Computed values

Calculations on cubic InRh2Li [Fm-3m, #225] with DFT (r2SCAN) yield a volumetric mass density of 9.22 g/cm³, an E_coh per atom of 4.06 eV per atom and a density of states at the Fermi level of 0.51 per eV per atom.
With hybrid DFT (HSE06), we obtain for monoclinic Sc4Lu3TlO12 [Pm, #6] a computed Eg (direct) of 3.90 eV and a volumetric mass density of 7.59 g/cm³.
With r2SCAN+U, we obtain for trigonal FeCoNaF6 [P312, #149] (remark: the magnetic order is undecided) a magnetic moment per atom of 0.22 μB per atom.
Calculations on tetragonal Fe2Cu2Sr3O5Se2 [I4/mmm, #139] with DFT (r2SCAN) yield a net magnetic moment per magnetic atom with unconstrained spin directions of 0.00 μB.
Calculations on trigonal LaGeSbO6 [P312, #149] with DFT (r2SCAN) yield an electron band mass of 0.51 m_e.
Calculations on triclinic MoLi2NF5 [P-1, #2] with DFT (r2SCAN) yield a volumetric mass density of 3.10 g/cm³ and an E_coh per atom of 4.57 eV per atom.
Calculations on tetragonal Hg2MgTe3 [I-4m2, #119] with DFT (PBE) yield a modulus of rigidity (Hill average) of 12.74 GPa, a Hill Young's modulus EH of 34.00 GPa, an elastic tensor component C11 of 56.09 GPa, an elastic tensor component C12 of 18.91 GPa and an elastic tensor component C13 of 28.84 GPa.
Calculations on monoclinic CaAgSbO4 [P2/m, #10] with a learned potential, which relaxed it where DFT didn't yield a V (MLIP-relaxed) of 16.40 Å3/atom, a MLIP formation energy of the MLIP-relaxed structure of -1.781 eV per atom and an energy above the convex hull after relaxation with a machine-learned potential alone of 176 meV per atom.
With a learned potential, quasi-harmonic to first order, on a structure that the potential relaxed and DFT didn't, we obtain for layered CrLiO2 [R-3m, #166] a direction-averaged linear CTE at 300 K (MLIP) of 12.7 10⁻⁶/K, an average Grüneisen parameter at 300 K from a machine-learning potential of 1.43, a MLIP-predicted isochoric thermal pressure coefficient at 300 K of 5.00 MPa/K, an axial thermal expansivity along a at T = 300 K using a machine-learned force field of 9.2 10⁻⁶/K, a MLIP-predicted axial thermal expansion coefficient αb at 300 K of 9.2 10⁻⁶/K and a MLIP-predicted c-axis CTE at 300 K of 19.7 10⁻⁶/K.
Calculations on HoBiSe [P4/nmm] with DFT (r2SCAN) yield a volumetric mass density of 9.39 g/cm³, an energy relative to the most stable decomposition products of 106 meV per atom and a density of states at the Fermi level of 0.07 per eV per atom.
Calculations on tetragonal BeFe2B2 [P4/mbm, #127] with DFT (PBE) yield a volumetric mass density of 6.07 g/cm³, an energy relative to the most stable decomposition products of -95 meV per atom, an E_coh per atom of 5.63 eV per atom and a density of states at the Fermi level of 0.36 per eV per atom.
With DFT (LDA), we obtain for NdZnSbO [P4/nmm] (+0.75% biaxial strain in the (001) plane) a V/N of 19.3 Å3/atom.
Calculations on rhombohedral W3Ta [R-3m, #166] with WC yield a computed VBM–CBM gap of 0.00 eV.
Calculations on AlB2N2P [I-4m2] (+2.4% biaxial strain in the (001) plane, other dimensions held) with DFT (PBEsol) yield an electron band mass of 0.36 m_e.
Measurements on SiC (F-43m) find a smallest direct gap of 6.0 eV (3C, 298 K). Calculations on 3C-SiC with PBEsol+D3(BJ) yield a computed min. direct gap of 4.460 eV.
With HSEsol, we obtain for RbScCl3 [P63/mmc] a maximum atomic magnetic moment μ_max of 0.36 μB and a magnetization of 0.00 T.
Experiment gives MnZrF6 (Fm-3m) a density of 3.177 g/cm³ (cubic, ordered ReO3 type, X-ray density). With r2SCAN+U, we obtain for cubic MnZrF6 [Fm-3m] a volumetric mass density of 3.08 g/cm³ and an energy relative to the most stable decomposition products of 5 meV per atom.
With DFT (PBE), we obtain for rhombohedral MnNiO2 [R-3m, #166] an enthalpy of formation of -0.98 eV per atom.
As measured, CaAs3 (P-1) has a volume of 22.86 Å³/atom (diffraction). Calculations on triclinic CaAs3 [P-1, #2] with r2SCAN+rVV10 yield a V/N of 23.0 Å3/atom.
Calculations on Nd3TmO6 [P3m1] with hybrid DFT (HSE06) (remark: 4f levels left out) yield a computed Eg (direct) of 5.75 eV.
With DFT (r2SCAN), we obtain for orthorhombic OsS2 [Pnnm, #58] (temperature: 300, grain: 50) a τ_4ph⁻¹/τ_tot⁻¹ for heat-carrying modes (r2SCAN-BTE, T = 300 K) of 2 %, a thermal-conductivity-weighted median phonon mean free path at 300 K from r2SCAN BTE calculations of 119.7 nm and a bulk-normalised phonon thermal conductivity κph/κph,bulk at grain size d = 50 nm and T = 300 K (r2SCAN) of 35 %.
With DFT (r2SCAN), we obtain for ThPtGe [P63mc] a volumetric mass density of 12.66 g/cm³, an E_coh per atom of 6.37 eV per atom and a density of states at the Fermi level of 0.218 per eV per atom.
With hybrid DFT (HSE06), we obtain for tetragonal CrNa3O4 [I-42m, #121] a bandgap calculated with the HSE06 hybrid functional of 2.27 eV.
With PBE+D3(BJ), we obtain for alpha-MgCl2 [R-3m] (+3% biaxial strain in the (0001) plane, other dimensions held) an ε(0) of 5.8.